Simulation summary

half-Heusler SnPtTi by r2SCAN+rVV10 → ρ 10.23 g/cm^3, energy relative to the most stable decomposition products -244 meV/atom, cohesive energy per atom 5.77 eV/atom
Ag2FeSnS4 (I-42m) by PBE → cell volume per atom 23.2 A^3/atom [experiment: volume = 22.57 Å³/atom (diffraction)]
MnLiSb (F-43m) by r2SCAN+rVV10 → calculated band-gap energy 1.08 eV
GaInS3 (Cc) by r2SCAN → enthalpy of formation -0.79 eV/atom
AlLuF6 (P2_1/m) by r2SCAN → total magnetic moment per atom 0.00 μB/atom
LiV2H4 (C2/m), no spin by r2SCAN → cell volume per atom 7.3 A^3/atom
Mo4S3Te5 (Pm) by RPBE → calculated largest eigenvalue gap in the neighborhood of the Fermi level 0.555 eV, calculated gap between the highest occupied and lowest unoccupied levels 0.555 eV
MnLaNaH7 (P-42_1m) by PBEsol → ρ 3.79 g/cm^3
YSi2B2 (I4/mmm) by r2SCAN → cell volume per atom 13.2 A^3/atom
Sr4SnS5 (I4/m) by r2SCAN+rVV10 → enthalpy of formation -2.07 eV/atom
GeC (R-3m), +1.2% equibiaxial strain in (0001) by PBEsol → calculated minimum direct band gap 1.437 eV
AuYS2 (R-3m) by r2SCAN+rVV10 → ρ 7.01 g/cm^3, energy relative to the most stable decomposition products 285 meV/atom, cohesive energy per atom 4.83 eV/atom